First-principles data

monoclinic BiCs₂LaSe₄ (space group #10) by PET-OMat-S (machine-learned potential) → volume 36.0 Å³/atom
TiPt4Zn3 (space group Pmma) by DFT-r2SCAN → volume 14.5 Å³/atom
orthorhombic Al₃CuHf₂Ir₂Zr (space group #38) by DFT-r2SCAN → volume 16.8 Å³/atom
β-O₂Pb (space group #136) by DFT-PBEsol → volume 14.1 Å³/atom [lab value: volume 13.88 Å³/atom (diffraction)]
LaMnAs2 (space group P4/nmm) by DFT-r2SCAN → volume 22.1 Å³/atom
orthorhombic Eu₄SSe₂Te (space group #65) by DFT-r2SCAN → volume 29.3 Å³/atom
orthorhombic As₃PSc₄ (space group #65), [010] axis strained uniaxially by -3% by DFT-r2SCAN → volume 19.7 Å³/atom
trigonal GdLi₃P₂ (space group #164) by DFT-r2SCAN → volume 16.4 Å³/atom